Simulation summary

a search for surface states (r2SCAN) run on ZrCuSiAs-type LaZnAsO (P4/nmm, No. 129) finished: calculated extension of empty surface states into the gap from the conduction band edge = 0.00 eV, calculated band gap narrowing due to occupied surface states = 0.19 eV, calculated portion of the bandgap spanned by surface states = 0.19 eV
r2SCAN run on half-Heusler NiZnSb (remark: without LO-TO splitting) finished: highest phonon wavenumber at q = 0 (without LO–TO splitting) = 210 cm^-1
r2SCAN+U run on CaTi4O8 (P-1, No. 2), V_O⁰ center, Wyckoff 2i, x = 0.32, y = 0.19, z = 0.31, oxygen-rich growth finished: Δμ_tot = 0.0 Bohr magnetons
r2SCAN+rVV10 run on La4OsRhCl2 (P2/m, No. 10) finished: V_zz at the Rh nucleus = -8.87 ×10²¹ V/m², rhodium electric field gradient (EFG) asymmetry parameter = 0.12
HSE06 run on Sr2O(SO4) (C2/m, No. 12) finished: calculated lowest direct bandgap = 4.58 eV, calculated electronic band gap E_g with SOC included = 4.54 eV
r2SCAN+rVV10 with HSE06 band edges run on CdInAsS (R3m, No. 160), Tb_Cd center, under the most favorable growth conditions for the defect finished: defect formation energy at mid-gap = 1.12 eV
PET-MAD-S 1.6 (machine-learned potential) run on Ca2AuP (Fm-3m, No. 225) finished: polycrystalline shear modulus in the Voigt-Reuss-Hill approximation = 30.62 GPa, polycrystalline Young's modulus (Hill) = 77.15 GPa, C11 = 120.5 GPa, C12 = 20.05 GPa, C44 = 21.73 GPa, Poisson's ratio (Hill) = 0.260
r2SCAN+rVV10 run on monoclinic NbSb2(20-1) grown on tetragonal HfH2(101) finished: W_sep = 1.63 J/m², shortest interfacial contact distance = 2.54 angstrom, work function difference (film minus the substrate) = 1.09 eV
r2SCAN run on Ca2HfO4 (I4/mmm, No. 139), external pressure of 15 GPa finished: C33 = 361.7 GPa, C44 = 67.15 GPa, Poisson's ratio (Hill) = 0.302, aggregate compressional wave velocity V_P = 7.441 km s⁻¹, transverse sound velocity v_t of the polycrystalline aggregate = 3.962 km s⁻¹, θ_D^el = 561.9 K
r2SCAN+U run on NaFe2Mo3O12 (P-1, No. 2) finished: maximum local magnetic moment = 4.00 Bohr magnetons, net magnetization = 0.00 T, magnetic energy difference ΔE = E_other − E_FM (lowest-energy other order) = -2 meV per magnetic atom
r2SCAN with the gap of HSE06, with independent particles run on CuBTe2 (I-42d) finished: n_max at 1310 nm = 3.29
r2SCAN run on HfZrAs2Te2 (Imm2, No. 44) finished: reflection dip wavelength λ_dip = 540 nm, R at the reflectance dip = 38 %
r2SCAN+rVV10 shifted to the HSE06 gap run on YICl2 (C2/m, No. 12) finished: direct optical absorption onset E_onset at 1 μm⁻¹ = 4.65 eV, calculated offset of the absorption onset above the band gap = 0.27 eV, direct optical absorption onset E_onset at 10 μm⁻¹ = 4.73 eV, direct absorption coefficient at 589 nm = 0.00 per μm, maximum theoretical PV efficiency for a 0.5-micrometer-thick absorber (direct absorption only) = 0.0 %
PBEsol+DMFT run on CrPdAg2 (P4/mmm) finished: maximum PM-phase persistent d-shell moment = 4.551 Bohr magnetons, largest instantaneous d-electron local moment = 4.604 Bohr magnetons
r2SCAN run on Sr2Ga2S5 (Pbca, No. 61) finished: mean atomic volume = 23.6 Å^3/atom; vs experiment: volume = 23.40 Å³/atom (diffraction)
r2SCAN run on MnZnAl2 (I-4m2) finished: C11 = 161 GPa, C12 = 61.6 GPa, C13 = 57.6 GPa, C33 = 204 GPa, C44 = 89.8 GPa, C66 = 97.6 GPa
r2SCAN+rVV10 run on Cs3In2I7 (I4/mmm, No. 139) finished: imaginary part of the interband dielectric function at 0.5 eV = 6.2, imaginary part of the interband dielectric function at 0.75 eV = 0.22, imaginary part of the interband dielectric function at 1 eV = 0.00, imaginary part of the interband dielectric function at 1.25 eV = 0.00, imaginary part of the interband dielectric function at 1.5 eV = 0.00, imaginary part of the interband dielectric function at 2 eV = 0.20
r2SCAN run on NaCeAgS3 (P2_1/m, No. 11) finished: valence-band separation E_v1 − E_v2 = 0.01 eV
r2SCAN+rVV10 run on BaSe3S4 (P-1, No. 2) finished: density = 3.86 g cm⁻³, energy relative to the most stable decomposition products = 56 meV per atom, cohesive energy (E_coh) = 3.43 eV/atom
r2SCAN run on Sc2Al3 (Fdd2, No. 43) finished: V_zz at the Sc nucleus = -0.65 ×10²¹ V/m², scandium electric field gradient (EFG) asymmetry parameter = 0.57, absolute value of the nuclear quadrupole coupling constant of scandium = 3.46 MHz, highest-frequency Sc NQR line = 0.716 MHz
r2SCAN run on ThRe4Si2 (Pnnm, No. 58) finished: C11 = 301 GPa, C12 = 202 GPa, C13 = 158 GPa, C22 = 377 GPa, C23 = 151 GPa, C33 = 389 GPa
r2SCAN+U run on SrAg2CuF6 (P2_1/c, No. 14) finished: average QTAIM charge of Ag = 0.77 e, average QTAIM charge of Sr = 1.71 e, average QTAIM charge of Cu = 1.44 e, average QTAIM charge of F = -0.78 e
r2SCAN run on Sr3InN3 (P63/m) finished: energy above the convex hull = 71 meV per atom, cohesive energy (E_coh) = 3.77 eV/atom, density = 4.87 g cm⁻³
r2SCAN+rVV10 run on Ag2CuSbTe4 (I-42m, No. 121), B_i center finished: V(host + one B atom) − V(host) = -6.7 Å³, net cell magnetic moment change ΔM for one added B atom = 0.00 Bohr magnetons
r2SCAN+U+rVV10 run on V2OF7 (Cm, No. 8) finished: net magnetic moment μ = 0.10 Bohr magnetons per atom
r2SCAN+rVV10 run on CsTbCdTe3 (Cmcm, No. 63) finished: Cs rms displacement from equilibrium along a, ⟨u_a²⟩^(1/2), at 298 K = 0.149 angstrom, rms displacement of Cs along the b axis at 298 K = 0.144 angstrom, square root of the c-axis mean-square displacement (MSD) of Cs at 298 K = 0.186 angstrom, Tb rms displacement from equilibrium along a, ⟨u_a²⟩^(1/2), at 298 K = 0.103 angstrom, rms displacement of Tb along the b axis at 298 K = 0.135 angstrom, square root of the c-axis mean-square displacement (MSD) of Tb at 298 K = 0.107 angstrom
r2SCAN+rVV10 run on R-niobium(V) oxide finished: density = 4.53 g cm⁻³, energy relative to the most stable decomposition products = 29 meV per atom, cohesive energy (E_coh) = 6.87 eV/atom; vs experiment: Nb2O5 (phase not stated): density = 4.47 g/cm³ (theoretical (fully dense)), cohesive energy = 6.85 eV per atom (atomization enthalpy at 298 K, from measured heats, thermochemical cycle)
r2SCAN run on NaPuW2O8 (I-4, No. 82) finished: m_h (∥ ab) = 30 m_e
r2SCAN run on LaCeOs2As2O2 (P4mm) finished: energy above the convex hull = 57 meV per atom, cohesive energy (E_coh) = 6.32 eV/atom, density = 9.85 g cm⁻³, energy of formation including the spin-orbit interaction = -1.861 eV/atom
HSE06 run on Co2CuAl3 (P4/mmm), (101) surface, 8.1 Å film (remark: doubtful: the cells may be in different spin or electronic states, so their differences needn't come from the stated change) finished: net magnetic moment μ = 0.38 Bohr magnetons per atom
r2SCAN run on LaPd4Ag (F-43m, No. 216) finished: reflection dip wavelength λ_dip = 600 nm, R at the reflectance dip = 48 %
r2SCAN run on potassium lanthanum tetraphosphate (P2_1, No. 4), at T = 300 K finished: b-axis κ_ph within one 100 nm crystallite = 0.67 W m-1 K-1